Calculated properties

Nb2RhSi2 (#127) | r2SCAN | computed energy band gap: 0.0 eV
rutile CrO2 | HSE06 | computed energy band gap: 0.0 eV
TbY3V4O16 (#21) | HSE06 (remark: 4f levels left out) | computed energy band gap: 4.5 eV
GeI2 (#186) | r2SCAN+rVV10 | computed energy band gap: 2.2 eV [experiment: GeI2 (P-3m1): band gap = 2.59 eV (optical measurement)]
CuScW2O8 (#15) | r2SCAN | computed energy band gap: 0.9 eV
Na4H2O2BrCl (Pm), -2% uniaxial strain along [010] | TASK | computed energy band gap: 6.7 eV
Ga3O3N (P-6) | r2SCAN | computed energy band gap: 1.7 eV
Ca4Mg2SSe5 (C2/m) | HSE06 | computed energy band gap: 3.3 eV
BaCaMgBi2 (Cmc21) | r2SCAN+rVV10 | computed energy band gap: 0.5 eV
Cr2Te2Se (R-3m) | r2SCAN+rVV10 | computed energy band gap: 0.5 eV
Sr16Ti8O31 (#2) | HSE06 | computed energy band gap: 0.0 eV
ordered InSb0.75P0.25 (#8), -1% uniaxial strain along [001] | HISS | computed energy band gap: 0.4 eV
LuYO3 (#5) | HSE06 | computed energy band gap: 5.6 eV
Bi7SbP6Se2 (#8) | HSE06 | computed energy band gap: 0.0 eV
SrBi2O4 (#12), -1% uniaxial strain along [001] | RS-DDH+SOC | computed energy band gap: 4.1 eV
IrSbP (P21/c), (010) surface, 9.3 Å film | LDA | computed energy band gap: 0.0 eV